Computed values

Compound & Symmetry & Case & Functional & Remark & Result & lab value \\
\hline
TiAuZnGa & P-1 & - & PBEsol+DMFT & - & Sommerfeld coefficient γ 5.840 mJ/(mol K²) & - \\
Pd$_2$Sn-based alloy with site fractions of 5/16 Pt on the Pd sublattice and 2/8 Pb on the Sn sublattice & - & - & DFT (r2SCAN) & - & reaction volume change ΔV/V$_0$ (elements → compound) -10.69 %; enthalpy of formation -0.4741 eV/atom; energy relative to competing phases 0.0429 eV/atom & - \\
Ni2FePdO6 & R3 & - & r2SCAN+U & - & ΔE$_{hull}$ 55 meV atom⁻¹; electronic DOS g(E$_F$) 0.21 per eV per atom; unenhanced Sommerfeld coefficient γ 4.9 mJ/(mol K²); mass per unit volume 6.22 g cm⁻³ & - \\
O6 Sb1 Sm1 Sr2 & P2$_1$/c & - & DFT (r2SCAN) & - & Cv (T = 50 K) 42 J/(mol K); Cv (T = 100 K) 101 J/(mol K); Cv (T = 200 K) 170 J/(mol K); Cv (T = 298 K) 203 J/(mol K); Cv (T = 600 K) 235 J/(mol K); Cv (T = 1000 K) 244 J/(mol K) & - \\
Al1 Cu1 Ni1 Rh1 & F$\bar{4}$3m & - & DFT (r2SCAN) & - & ΔE$_{hull}$ 97 meV atom⁻¹; cohesive energy (E$_{coh}$) 4.88 eV/atom; electronic DOS g(E$_F$) 0.34 per eV per atom; unenhanced Sommerfeld coefficient γ 3.16 mJ/(mol K²); mass per unit volume 8.60 g cm⁻³ & - \\
ordered Hf$_{0.75}$Ti$_{0.25}$C & Pmmm & - & DFT-PBEsol & - & softest optical mode frequency at q = 0 (negative if unstable) 145.2 cm^-1; direction-averaged CLTE at 300 K 5.612 ppm/K; mode-averaged Grüneisen parameter at T = 300 K 1.624; molar heat capacity at constant pressure and 300 K 37.44 J/(mol K); 298.15 K entropy 36.08 J/(mol K) & - \\
Ge1 Hf1 Ti1 & I4/mmm & - & PBEsol+DMFT & - & Sommerfeld coefficient γ 8.316 mJ/(mol K²) & - \\
As2 H1 Li1 O8 V1 & Pc & element: O & harmonic phonons (r2SCAN+U, with PBEsol+U's Born charges) & - & upper limit over lower limit of the lowest-frequency gap in the r2SCAN+U phonon spectrum (set to 1 without a gap) 1.28; r2SCAN+U ZPE 93.4 meV atom⁻¹; vibrational entropy at 298 K (r2SCAN+U) 213 J/(mol K); r2SCAN+U harmonic constant-volume heat capacity at 298 K 217 J/(mol K); mean oxygen vibration frequency ⟨ω⟩ at the r²SCAN+U level 461 cm^-1; r2SCAN+U mean force constant of O 287 N/m & - \\
Co1 Rh2 & C2/m & -0.75% uniaxial strain along [010] & PBEsol+DMFT & - & Sommerfeld coefficient γ 27.240 mJ/(mol K²) & - \\
Ag2 Al3 Ni1 Sc1 Zr2 & Amm2 & - & DFT (r2SCAN) & - & ΔE$_{hull}$ 84 meV atom⁻¹; cohesive energy (E$_{coh}$) 4.50 eV/atom; electronic DOS g(E$_F$) 0.70 per eV per atom; unenhanced Sommerfeld coefficient γ 14.94 mJ/(mol K²); mass per unit volume 6.06 g cm⁻³ & - \\
Al3 Hf1 Ir2 Ni1 Ti2 & Amm2 & - & DFT (r2SCAN) & - & ΔE$_{hull}$ 31 meV atom⁻¹; cohesive energy (E$_{coh}$) 5.90 eV/atom; electronic DOS g(E$_F$) 0.16 per eV per atom; unenhanced Sommerfeld coefficient γ 3.33 mJ/(mol K²); mass per unit volume 9.63 g cm⁻³; formation energy E$_f$ calculated with spin–orbit coupling (SOC) -0.858 eV/atom & - \\
CeEuAgSi3 & Fmmm & - & DFT (r2SCAN) & - & ΔE$_{hull}$ 0.0 meV atom⁻¹; cohesive energy (E$_{coh}$) 4.48 eV/atom; electronic DOS g(E$_F$) 0.60 per eV per atom; unenhanced Sommerfeld coefficient γ 8.58 mJ/(mol K²); mass per unit volume 6.11 g cm⁻³ & - \\
ε-FeSi-type NiSi & - & - & DFT (r2SCAN) & - & ΔE$_{hull}$ 108 meV atom⁻¹; cohesive energy (E$_{coh}$) 5.03 eV/atom; electronic DOS g(E$_F$) 0.30 per eV per atom; unenhanced Sommerfeld coefficient γ 1.44 mJ/(mol K²); mass per unit volume 6.48 g cm⁻³ & NiSi (B31 (MnP type), Pnma): density = 5.86 g/cm³; NiSi (Pnma): Sommerfeld coefficient = 1.73 mJ/(mol K²) \\
WNi2Zn & P4/mmm & - & DFT (r2SCAN) & - & ΔE$_{hull}$ 58 meV atom⁻¹; cohesive energy (E$_{coh}$) 4.78 eV/atom; electronic DOS g(E$_F$) 0.62 per eV per atom; unenhanced Sommerfeld coefficient γ 5.84 mJ/(mol K²); mass per unit volume 12.35 g cm⁻³; formation energy E$_f$ calculated with spin–orbit coupling (SOC) -0.086 eV/atom & - \\
N3 Ti2 Y1 & P$\bar{3}$m1 & on the lattice of YZr2N3 & PBEsol+DMFT & - & Sommerfeld coefficient γ 7.770 mJ/(mol K²) & - \\
Mn1 O6 Sb1 V1 & Pbcn & - & r2SCAN+U & - & vibrational contribution to the entropy at 50 K 6.3 J/(mol K); vibrational contribution to the entropy at 100 K 29.7 J/(mol K); vibrational contribution to the entropy at 200 K 93.6 J/(mol K); vibrational contribution to the entropy at 298 K 151.2 J/(mol K); vibrational contribution to the entropy at 600 K 282.6 J/(mol K); vibrational contribution to the entropy at 1000 K 390.6 J/(mol K) & - \\
P2 Sc1 Zr2 & P4/mbm & - & DFT (r2SCAN) & - & ΔE$_{hull}$ 56 meV atom⁻¹; cohesive energy (E$_{coh}$) 5.78 eV/atom; electronic DOS g(E$_F$) 0.45 per eV per atom; unenhanced Sommerfeld coefficient γ 5.30 mJ/(mol K²); mass per unit volume 5.36 g cm⁻³ & - \\
Ir5 Ru1(110) slab & P4/mmm & 5.7 Å film & PBEsol+DMFT & - & Sommerfeld coefficient γ 16.944 mJ/(mol K²) & - \\
Ba2 Nb1 O6 Ti1 & Fm$\bar{3}$m & - & r2SCAN+U & - & ΔE$_{hull}$ 0.0 meV atom⁻¹; electronic DOS g(E$_F$) 0.24 per eV per atom; unenhanced Sommerfeld coefficient γ 5.5 mJ/(mol K²); mass per unit volume 6.39 g cm⁻³ & - \\
Ca1 Cr1 O7 P2 & P$\bar{1}$ & - & r2SCAN+U & - & vibrational contribution to the entropy at 50 K 11 J/(mol K); vibrational contribution to the entropy at 100 K 45 J/(mol K); vibrational contribution to the entropy at 200 K 120 J/(mol K); vibrational contribution to the entropy at 298 K 184 J/(mol K); vibrational contribution to the entropy at 600 K 331 J/(mol K); vibrational contribution to the entropy at 1000 K 459 J/(mol K) & - \\
Ba3 Te8 Y4 & C2/m & - & r2SCAN+rVV10 & - & ΔE$_{hull}$ 133 meV atom⁻¹; cohesive energy (E$_{coh}$) 4.66 eV/atom; electronic DOS g(E$_F$) 0.32 per eV per atom; unenhanced Sommerfeld coefficient γ 11.2 mJ/(mol K²); mass per unit volume 5.38 g cm⁻³; formation energy E$_f$ calculated with spin–orbit coupling (SOC) -1.712 eV/atom & - \\
La12 Sc1 Y3 & P4/mmm & - & DFT (r2SCAN) & - & ΔE$_{hull}$ 8 meV atom⁻¹; cohesive energy (E$_{coh}$) 3.96 eV/atom; electronic DOS g(E$_F$) 0.87 per eV per atom; unenhanced Sommerfeld coefficient γ 32.6 mJ/(mol K²); mass per unit volume 5.56 g cm⁻³ & - \\
In2 Pt2 Sc1 & P$\bar{3}$m1 & - & r2SCAN, harmonic & - & band-edge frequency ratio f$_{upper}$/f$_{lower}$ of the first phononic bandgap calculated with r2SCAN (1 if no gap exists) 1.11; DFT-r2SCAN zero point energy 23.8 meV atom⁻¹; r2SCAN vibrational entropy at 298 K 200.0 J/(mol K) & - \\
(Ta$_2$O$_5$)$_{0.201}$(GeO$_2$)$_{0.39}$(SiO$_2$)$_{0.312}$(Nb$_2$O$_5$)$_{0.097}$ glass & - & - & r2SCAN+rVV10 & a learned potential made the glass; the cells have voids & vibrational contribution to the entropy at 300 K 2.23 k_B per atom; energy of zero-point motion 81.6 meV atom⁻¹ & - \\